| crystal | space group | case | theory | result | expt. |
|---|---|---|---|---|---|
| LiNiNbO4 | C2/m | - | r²SCAN+U | formation energy per atom -2.36 eV per atom | - |
| Pb2TiRuO6 | Fm-3m | - | HSE06 | largest single-site spin moment (m_max) 1.172 Bohr magnetons | - |
| Na2PdS2 | Cmc21 | - | r²SCAN, of the electrons alone, at long wavelengths | refractive index n 2.466 | - |
| W3Ta2 | R-3m | - | r2SCAN | ρ0λ along c 13.16 10⁻¹⁶ Ω m² | - |
| K2CrReO6 | R3 | - | r²SCAN+U | calculated direct band gap 1.45 eV | - |
| InAl3P2As2 | P-4m2 | - | PBEsol | lowest optical phonon frequency at Γ (imaginary shown as negative) 55.42 1/cm; Tr(κL)/3 at 300 K 16.30 W m-1 K-1; lattice thermal conductivity perpendicular to the c axis at 300 K 19.71 W m-1 K-1; c-axis lattice thermal conductivity at 300 K 9.492 W m-1 K-1; average κL at 300 K (isotopically pure) 16.32 W m-1 K-1 | - |
| YRh6Si3B | P-6m2 | - | PBEsol | formation energy per atom -0.86 eV per atom | - |
| CuBe2GaS4 | I-4 | - | HSE06 | calculated Eg 3.38 eV | - |
| AlZrC2 | R-3m | - | PBEsol | incompressibility 205 GPa | - |
| wurtzite cadmium sulfide | P6_3mc | under 4 GPa | TASK | average electron effective mass 0.22 mₑ | CdS (P63mc) at ambient pressure: electron mass 0.2 m_e (at Γ) |
| RuIrSi2 | P2_1 | - | r2SCAN | formation energy per atom -0.58 eV per atom | - |
| InAlPAs | Pm | - | MS2 | calculated Eg 1.26 eV | - |
| fcc iridium | - | under 8 GPa | PBEsol | volume 13.8 Å³ per atom | Ir (Fm-3m) at ambient pressure: volume 14.15 Å³/atom (diffraction) |
| Ca2PCl | R-3m | - | PET-OMat-S (machine-learned potential) | C44 15.28 GPa; Hill-averaged Poisson ratio 0.255; longitudinal acoustic velocity (polycrystalline average) 5.072 km s⁻¹; polycrystalline shear wave velocity 2.907 km s⁻¹; Debye temperature from elastic constants 325.2 K | - |
| Cs3AsO4 (cesium arsenate) | I-42m | - | r2SCAN | calculated density 4.57 g cm⁻³; energy above the lowest-energy combination of other phases 67 meV/atom; cohesive energy 3.83 eV per atom | - |
| HgCdO2 | C2/m | - | r²SCAN+D4 | formation energy per atom -0.89 eV per atom | - |